Computed values

With r2SCAN, we obtain for LuN3Zn3 (#194) a calculated band gap of 0.8 eV. Calculations on RuSc10Zn3 (#194) with r2SCAN yield a site moments (Ru) of -0.08 μB. Calculations on BiInSe3 (#160) with SCAN+rVV10 yield a hole mass (harmonic mean over directions) of 0.472 m_e. Calculations on cadmium selenide (CdSe) (#186) with r2SCAN and r2SCAN+rVV10 yield an electronic permittivity of 6.45, an ionic permittivity of 3.28, a refractive index of 2.54, a birefringence of 0.003, a reflectance below the gap of 0.189 and an electronic polarisability of 8.74 Å³ per formula unit. Experiment gives CdSe (phase not stated) an electronic permittivity of 6.2 (optical frequency) and a refractive index of 2.45 (wavelength 1-8 um). Experiment gives CdSe (wurtzite, P63mc) a size of the birefringence of 0.019 (single crystal). Calculations on TlPb2YBr8 (P2/m) with r2SCAN+rVV10 yield a field gradient Vzz (Tl) of 5.24 ×10²¹ V/m², a field gradient's asymmetry (Tl) of 0.48, a field gradient Vzz (Pb) of -8.83 ×10²¹ V/m², a field gradient's asymmetry (Pb) of 0.52, a field gradient Vzz (Y) of 1.74 ×10²¹ V/m² and a field gradient's asymmetry (Y) of 0.53. Calculations on iron(II) molybdate (FeMoO4) (#13) with r2SCAN+U yield a log moment slope with log volume of 0.06 and a hydrostatic bulk modulus of 147 GPa. Calculations on the (001) surface of Cd4Te3Se (Pmm2) with r2SCAN+rVV10 yield a surface energy of 0.5 J/m². Calculations on Rh3InSnS2 (R-3m) with r2SCAN yield a bulk over shear modulus of 1.83, a longitudinal sound speed of 5.02 km/s, a transverse sound speed of 2.82 km/s, a mean sound speed of 3.14 km/s, a Debye temperature of 358 K and a minimum lattice thermal conductivity of 0.87 W/(m K). With r2SCAN+rVV10, we obtain for monoclinic HfZrO4(001) [ferroelectric hafnia (100)] on a Ca3VN3(100) substrate a work of separation of 1.69 J/m², a shortest distance across of 2.06 Å and an interface dipole of 1.61 eV. Calculations on Na2PbHgCl6 (R3) (+0.75% uniaxial strain along [1-100]) with PBEsol yield a volume of 27 Å³ per atom. Calculations on GaMoNi14 (#123) with r2SCAN yield a states at the Fermi level per eV per atom of its element (Mo 4d) of 0.86, a states at the Fermi level per eV per atom of its element (Ni 3d) of 1.06, a states at the Fermi level per eV per atom of its element (Ga 4s) of 0.022 and a states at the Fermi level per eV per atom of its element (Ga 4p) of 0.26. Calculations on rhombohedral LaGaO3 (R-3c) (+3.6% uniaxial strain along [1-100], other dimensions held) with PBEsol yield a calculated band gap of 3.3 eV. In the lab, unstrained LaGaO3 (Pnma) shows a band gap of 4.4 eV. With r2SCAN, we obtain for TaPd10Cu4 (Immm) a net magnetic moment of 0.0 μB per atom. With r2SCAN, we obtain for BaK2O12Pu3 (#2) a magnetisation of 0.074 T. With r2SCAN+U+rVV10, we obtain for Cl2F2MnTl2 (#139) an energy above hull of 28 meV/atom, a density of 6.39 g/cm³ and a formation energy with spin-orbit coupling of -1.843 eV/atom. Calculations on AlFeRhTa (#216) with r2SCAN + SOC yield an orbital moments (spins along a, Fe) of 0.034 μB. With r2SCAN, we obtain for C2GaZr3 (#194) a shear modulus of 113 GPa and a Young's modulus of 272 GPa. With HSE06, we obtain for electrons in Br6Na3Sm (#148) a highest power factor over relaxation time (300 K) of 13 ×10¹⁰ W/(m K² s), a highest power factor over relaxation time (600 K) of 14 ×10¹⁰ W/(m K² s) and a highest power factor over relaxation time (900 K) of 13 ×10¹⁰ W/(m K² s). Calculations on CdLiRbS2 (#12) with HSE06 yield a calculated band gap of 3.0 eV. Calculations on holes in OSeZn2 (#122) with HSE06 + SOC yield a Seebeck coefficient at 300 K (doping 1e+18 per cm³) of 698 μV/K, a Seebeck coefficient at 300 K (doping 1e+19 per cm³) of 500 μV/K, a Seebeck coefficient at 300 K (doping 1e+20 per cm³) of 303 μV/K and a Seebeck coefficient at 300 K (doping 1e+21 per cm³) of 120 μV/K. Calculations on Cr2GdK2O8Rb (#5) with r2SCAN+U yield an effective density of valence states at 300 K of 5.4e+20 per cm³, a distance to the next valence band of its spin of 0.05 eV and a distance to the valence top of the other spin of 2.19 eV. Calculations on NbTaW (#42) with r2SCAN yield a bulk modulus of 223 GPa. Calculations on AlCu (#63) with r2SCAN yield a states at the Fermi level of 0.24 per eV per atom. With r2SCAN, we obtain for Hf2Rh3Sc (#123) an absorption of a small sphere in water (400 to 700 nm) of 20 μm²/μm³ and an absorption of a small sphere in water (700 to 1350 nm) of 8.0 μm²/μm³. Calculations on CsCl-type cesium auride with HSE06 + SOC yield a undoped conductivity over relaxation time (600 K) of 5.4e-05 ×10¹⁸ per Ω m s and a undoped conductivity over relaxation time (900 K) of 0.0039 ×10¹⁸ per Ω m s. With r2SCAN, we obtain for Nd6O12Ru (#148) a bulk modulus of 138 GPa. With Boltzmann equation in r2SCAN, we obtain for Al2SiTe (#122) a share of the lattice thermal conductivity that is tunnelling between modes at 300 K by the Boltzmann equation in r2SCAN of 0.67 %, a ratio of the best direction's lattice thermal conductivity to the worst's at 300 K by the Boltzmann equation in r2SCAN of 1.10, a lattice thermal conductivity in its worst direction at 300 K by the Boltzmann equation in r2SCAN of 14.77 W/(m K), a mean width of the phonons, as a share of their frequency, at 300 K by the Boltzmann equation in r2SCAN of 0.67 % and a mean lattice thermal conductivity in r2SCAN at 300 K of 15.8 W/(m K). With HSE06, we obtain for H6HfK2 (#189) a calculated band gap of 4.9 eV. Calculations on O11Sc2Ti4 (#12) with optPBE-vdW yield a volume of 12 Å³ per atom. Calculations on Ba4O12U3Y (#12) with r2SCAN+U yield a volume of 17 Å³ per atom. With r2SCAN, we obtain for FeGa2Ti (#123) a permittivity at 633 nm (ε1) of -0.41 and a permittivity at 633 nm (ε2) of 18. With HSE06, we obtain for Cs4AgBr2Cl (P2/m) a calculated least direct gap of 2.71 eV and a calculated band gap with spin-orbit coupling of 2.60 eV.